Calculated properties

r2SCAN predicts that Ga₂BP₃ (P3m1, No. 156) has a volume of 18 Å³ per atom. r²SCAN+rVV10 gives NiSeS (Pca2₁, No. 29) a volume of 17 Å³ per atom. PBE predicts that Sn(TeO₃)₂ (P3̄, No. 147) has a volume of 20 Å³ per atom. r²SCAN+D4 predicts that zirconium trichloride (P6₃/mcm, No. 193) has a volume of 27 Å³ per atom. As measured, ZrCl3 (C2/m) has a volume of 40.84 Å³/atom (diffraction). r2SCAN predicts that LaCu₃Al₄O₁₂ (Im3̄, No. 204) has a volume of 9 Å³ per atom. r²SCAN+U+rVV10 gives CaFe₂Cl₆ (C2/m, No. 12) a volume of 24 Å³ per atom. r²SCAN+rVV10 predicts that vacancy-ordered double perovskite Rb2SnBr6 (Fm-3m) has a volume of 33 Å³ per atom. LDA gives LiH (Fm-3m) a volume of 7 Å³ per atom. Measurements on it find a volume of 8.45 Å³/atom (diffraction). CHGNet 0.3.0 (machine-learned potential) gives hexagonal WC (P-6m2) a volume of 11 Å³ per atom. When it is measured, the volume is 10.32 Å³/atom (diffraction). PBEsol gives BaPd₂Sn₂ (P4/nmm, No. 129) a volume of 24 Å³ per atom. r²SCAN+U predicts that CuNi₃O₄ (Pm3̄m, No. 221) has a volume of 9 Å³ per atom. PBEsol predicts that Na₂InPb (Pmmm, No. 47) has a volume of 27 Å³ per atom.